[r²SCAN] ordered Na0.5Li1.5S(0001) surface in P-3m1, No. 164: surface energy = 0.4 J/m2
[HSE] SrPb5S6 in C2/m, No. 12: computed band gap = 1.5 eV
[r²SCAN] Hf3Ti2In3 in Immm: volume = 20 Å³/atom
[r²SCAN] Ca2MgPtO6 in P2_1/c, No. 14, at a temperature of 600 K: frequency below which heat is carried in 100 nm grains (50%) = 76 cm-1, frequency below which heat is carried in 100 nm grains (90%) = 205 cm-1
[r²SCAN] Sr2PdCu3Ga4 in P-4m2, No. 115: field gradient Vzz (Sr) = -0.42 ×10²¹ V/m², field gradient's asymmetry (Sr) = 0.34, quadrupole coupling size (Sr) = 3.07 MHz, highest NQR line (Sr) = 0.507 MHz, field gradient Vzz (Pd) = 5.24 ×10²¹ V/m², field gradient's asymmetry (Pd) = 0.00
[r²SCAN] CaSc5Ga6 in C2/m, No. 12: electrons per atom (filled shells, Sc 3d) = 1.9, band centre from the Fermi level (filled shells, Sc 3d) = -1.88 eV, electrons per atom (filled shells, Ga 4s) = 1.3, band centre from the Fermi level (filled shells, Ga 4s) = -6.59 eV, electrons per atom (filled shells, Ga 4p) = 2.5, band centre from the Fermi level (filled shells, Ga 4p) = -2.54 eV
[r²SCAN] Ti2CoIrSb2 in Pm, No. 6: volume = 18 Å³/atom
[SevenNet-l3i5 (machine-learned potential)] 10H-ZnS in P63mc, -1.6% biaxial strain in the (0001) plane: volume = 20 Å³/atom; vs measured: unstrained ZnS (10-layer polytype, P63mc): volume = 19.76 Å³/atom (diffraction)
[r²SCAN+rVV10 and r²SCAN] CaAs2S4 in P1, No. 1: largest shear thickness coupling k2 = 5.2 %, largest clamped film e31f = 1.22 C/m², largest harvesting figure = 4.5 GPa
[r²SCAN] Co5Ge3 in Cmmm, No. 65, biaxially strained by +1.2% in the (010) plane: density of states within about 0.2 eV of the Fermi level = 0.567 states/eV per atom, spin polarisation near the Fermi level = -1.56 %, largest spin moment on one atom = 1.215 μB
[r²SCAN] Y3Pt4In2 in C2/m: mean Bader basin volume (Y) = 15.5 Å³, mean Bader basin volume (Pt) = 27.1 Å³, mean Bader basin volume (In) = 20.2 Å³
[r²SCAN] Ti3Zn2Ga4 in C2/m, No. 12: nearest neighbours (Zn–Ga) = 2.40 Å, nearest neighbours (Ti–Ga) = 2.81 Å
[r²SCANh] YAG (Y3Al5O12) in Ia-3d, on the r2SCAN structure: computed least direct gap = 6.00 eV; vs measured: optical gap = 6.2 eV (garnet, approximate, ultraviolet absorption)
[HSE] Ba4Y2Cu5FeO14 in Cmmm: sizes of the largest moments within atomic spheres (Fe) = 2.58 μB, sizes of the largest moments within atomic spheres (Cu) = 0.68 μB
[r²SCAN] CaGa2GeO6 in C2/c, No. 15: mean Bader basin volume (Ca) = 12.6 Å³, mean Bader basin volume (Ga) = 8.1 Å³, mean Bader basin volume (Ge) = 8.4 Å³, mean Bader basin volume (O) = 15.4 Å³
[GGA-PBEsol] AgZn2AlSO3 in Cm: longitudinal speed of sound in a polycrystal = 5.350 km/s, transverse speed of sound in a polycrystal = 2.319 km/s, elastic Debye temperature = 326.0 K